Reported measurements

As measured, KYC8O8 (P4/mcc, Z = 2, diffraction) is found to have a unit cell volume of 447.5 Å³.

ZnF2 (rutile, P42/mnm, Z = 2) was studied experimentally, and its unit cell volume equals 69.14 Å³.

As measured, Nb3Ge (A15, Pm-3n, 8 atoms per cell, neutron irradiated to 0.75e19 n/cm2, disordered, X-ray diffraction) is found to have a unit cell volume of 136.8 Å³.

As measured, CuH4C3SN2Cl2 (P21/c, Z = 4, 293 K, diffraction) is found to have a unit cell volume of 681.2 Å³.

As measured, ErNi9In2 (YNi9In2 type, P4/mbm, Z = 2) is found to have a unit cell volume of 322 Å³.

As measured, LiAg2Ge (Fm-3m, Z = 4, diffraction) is found to have a unit cell volume of 253.2 Å³.

H3C5Br2N (Pnma, Z = 4, 90 K, diffraction) was studied experimentally, and its unit cell volume equals 632.2 Å³.

As measured, B4C (rhombohedral boron carbide, R-3m, 45 atoms per cell, hexagonal axes, X-ray diffraction) is found to have a unit cell volume of 329.2 Å³.

C8H6O4S2W (P-1, Z = 2, 100 K, diffraction) was studied experimentally, and its unit cell volume equals 571 Å³.

As measured, MgAl2O4 (spinel, Fd-3m, 56 atoms per cell, powder) is found to have a unit cell volume of 528.4 Å³.

Mn2Nb (MgZn2 type (C14), P63/mmc, 12 atoms per cell) was studied experimentally, and its unit cell volume equals 162.8 Å³.

As measured, SrZn5 (D2d, P6/mmm, Z = 1) is found to have a unit cell volume of 114.2 Å³.

As measured, LiAg3Ir2O6 (C2/m, 24 atoms per cell, 298 K, diffraction) is found to have a unit cell volume of 302.3 Å³.

Co3Sb4(OF)6 (I-43m, 38 atoms per cell) was studied experimentally, and its unit cell volume equals 546.5 Å³.

As measured, Er5Si4 (P21/c, 36 atoms per cell, diffraction) is found to have a unit cell volume of 796.9 Å³.

LiH (cF8, Fm-3m, 8 atoms per cell) was studied experimentally, and its unit cell volume equals 68.42 Å³.

CuO (C2/c, 8 atoms per cell, diffraction) was studied experimentally, and its unit cell volume equals 78.8 Å³.

As measured, DyOCl (P4/nmm, 6 atoms per cell, powder) is found to have a unit cell volume of 101.3 Å³.

LiTl (β-brass type, Pm-3m, Z = 1, measured at 300 K, corrected to 10 K for thermal expansion) was studied experimentally, and its unit cell volume equals 39.65 Å³.

As measured, TaC (halite type, Fm-3m, 8 atoms per cell) is found to have a unit cell volume of 88.54 Å³.

Pt2MnGa (L21, Fm-3m, Z = 4, 298 K) was studied experimentally, and its unit cell volume equals 233.7 Å³.

As measured, C7H9AgI2N (P-1, 40 atoms per cell, 298 K, diffraction) is found to have a unit cell volume of 548.3 Å³.

V3H2O8 (Pnma, 52 atoms per cell, 298 K, diffraction) was studied experimentally, and its unit cell volume equals 571.9 Å³.

Ni3Sb4(OF)6 (I-43m, 38 atoms per cell) was studied experimentally, and its unit cell volume equals 527.1 Å³.